DFT results

Crystal; Symmetry; System; Functional; Remark; Result; observed
tetragonal CdGeAs2 (101)/tetragonal AgAlSe2 (101) interface, lattice match 2; -; -; r2SCAN+rVV10; this method missed its lab check; conduction band offset (CdGeAs2 relative to AgAlSe2) -1.22 eV; -
In3Sc12Zn; P4/mmm; -; r²SCAN; -; "bare plasma frequency ωpl 2.29 eV; Fermi velocity vF (rms) 2.52 ×10⁵ m/s; resistivity–mean free path product (ρλ) 26.4 ×10⁻¹⁶ Ω m²; smallest intraband plasma frequency 2.07 eV; ωp,max 2.39 eV; product of bulk resistivity and mean free path (ρ0λ) along the optimal axis 23.9 ×10⁻¹⁶ Ω m²"; -
BaGaSn; P-6m2; -; r²SCAN; -; "ε1 at 633 nm 7.3; ε″(633 nm) 19"; -
Ag2CoSc3; Cmmm; neutral scandium monovacancy (VSc) (14-fold site), 36-atom cell, from the pure elements; r2SCAN+rVV10; -; formation enthalpy 1.45 eV; -
Li2O3Po; Cmme; -; r2SCAN+rVV10; -; "Po 6p electron count per atom (filled states) 1.9; normalized first moment of the occupied Po 6p projected density of states about the VBM -3.83 eV; O 2p electron count per atom (filled states) 5.2; normalized first moment of the occupied O 2p projected density of states about the VBM -1.89 eV"; -
C2CeCo; Cc; -; r²SCAN; -; magnetic moment per atom 0.00 Bohr magnetons per atom; -
Nd3Te4; I-43d; -; r2SCANh; -; average volume per atom 31.1 Å³/atom; volume 29.95 Å³/atom (diffraction)
K3O4U; P2/c; -; HSE; -; maximum magnitude of the atomic-sphere moment μ(U) 0.86 Bohr magnetons; -
Bi2O4Pb; Pcc2; -; HSE; -; calculated minimum direct energy gap 2.51 eV; -
CoP4Rh3S4; R3; -; evGW@r2SCAN; -; calculated direct band gap 2.329 eV; -
single-layer phosphorene/Ir (111) interface; -; -; r2SCAN+rVV10; the sheet didn't stay whole; "unrelaxed work of adhesion 3.51 J/m^2; sheet-to-surface distance 2.02 Å; WF of the contact 5.61 eV; sheet-induced vacuum level shift -1.26 eV"; -
Cu3PS4; I-42m; -; DD-RSH-CAM with spin-orbit coupling; -; calculated smallest vertical gap relative to the band gap Eg, both from DD-RSH-CAM 0.08 eV; -